With DFT (r2SCAN), we obtain for LiLa2OsO6 (P21/c) a maximum atomic magnetic moment μ_max of 1.33 μB, a magnetic polarization J of 0.00 T and an energetic preference for ferromagnetism over the lowest-lying alternative ordering of -22 meV per magnetic atom. Experimentally, LiLa2OsO6 (P21/c) has an ordered moment of 1.81 μB (powder, for Os, 3.5 K, neutron diffraction).

Calculations on tavorite-type iron fluorosulfate (C2/c, #15) with hybrid DFT (HSE06) yield a maximum atomic magnetic moment μ_max of 4.09 μB, a magnetic polarization J of 0.00 T and an energetic preference for ferromagnetism over the lowest-lying alternative ordering of -52 meV per magnetic atom. Experiment gives it an ordered moment of 4.32 μB (for Fe, at 2 K, by neutron diffraction).